Simulation summary

[MS1] NbMn₂Fe (P4/mmm, no. 123), lattice parameters set to NbRu₂Fe values: computed band gap = 0.00 eV
[HSE06] ZrVF₆ (Fm3̄m, no. 225): computed band gap = 3.33 eV
[HSE06] NiV₂Se₆ (C2/m, no. 12), lattice parameters set to NiNb₂Se₆ values: computed band gap = 0.00 eV
[HSE06] BaSn(AsO₄)₂ (C2/m, no. 12): computed band gap = 4.84 eV
[r2SCAN] Ta₄NbCr (P4/mmm, no. 123): computed band gap = 0.00 eV
[PBEsol+DMFT] Zn₂CoNi (C2/m, no. 12): computed band gap = 0.00 eV
[HSE06] Cs2Rb2HgSb2 (R-3m): computed band gap = 1.35 eV
[HSEsol+SOC] Sn₄CGe₃ (P4̄m2, no. 115): computed band gap = 0.00 eV
[HSE06] Cs₃KAu₆S₅ (P31m, no. 157): computed band gap = 3.05 eV
[HSE06] Y₂NiAg (Amm2, no. 38), lattice parameters set to Y₂PtAg values: computed band gap = 0.00 eV
[HSE06] MgPt₅P (P4/mmm, no. 123): computed band gap = 0.00 eV
[TASK] NbRu₅CoAl₅ (I4̄m2, no. 119): computed band gap = 0.00 eV
[HISS] NiGe2 (Fm-3m): computed band gap = 0.00 eV
[WC] TiPdAl (P6₃/mmc, no. 194), under biaxial strain of +2% in the (0001) plane: computed band gap = 0.00 eV
[HSE06] Cs₃Be₂Br₈ (R3̄m, no. 166): computed band gap = 0.00 eV
[HSE06] Na₂WMoO₆ (P2₁/c, no. 14): computed band gap = 0.26 eV
[HSE06+D3(BJ)] Hf2S3Te (Pm): computed band gap = 0.30 eV
[r2SCAN+rVV10] KHgI₃ (Pna2₁, no. 33): computed band gap = 2.29 eV
[HSE06] PdAl₂, (110)-oriented film, thickness of about 15 Å, with substitution of the outermost Al by Ga: computed band gap = 0.00 eV
[MGGAC] Er₂BiN₂ (I4/mmm, no. 139), lattice parameters set to Er₂BiO₂ values: computed band gap = 0.00 eV
[HSE06] Gd₃NbO₇ (P1̄, no. 2): computed band gap = 4.31 eV
[HSE06] AgAu₇Ga₂ (I4/mmm, no. 139): computed band gap = 0.00 eV
[rVV10] Bi₄As₂Se₃ (P3̄m1, no. 164), -2% [11̄00] uniaxial strain (remark: doubtful: the gap is so narrow that the bands may be crossed or inverted): computed band gap = 0.10 eV
[HSE06] CoHfF6 (C2/m): computed band gap = 5.21 eV
[HSE06] AlAg₂ (I4/mmm, no. 139): computed band gap = 0.00 eV
[r2SCAN] Cs₂RbRhCl₆ (Fm3̄m, no. 225), [110]–[001] shear strain: +4.5%: computed band gap = 2.14 eV
[r2SCAN] Ni8Pt2Zn (C2/m): computed band gap = 0.00 eV
[HSE06] K₃SbSe₄ (R3c, no. 161): computed band gap = 2.39 eV
[HSE06] CuS₂ (P4̄2₁m, no. 113): computed band gap = 0.00 eV [measured: CuS2 (Pa-3): band gap 0 eV (a metal, no gap)]
[HSE06] Y₄SeS₅ (C2/m, no. 12): computed band gap = 1.37 eV
[r2SCAN] LiAu₅Si (P4/mmm, no. 123): computed band gap = 0.00 eV
[HSE06] LaScNiCu (Amm2, no. 38): computed band gap = 0.00 eV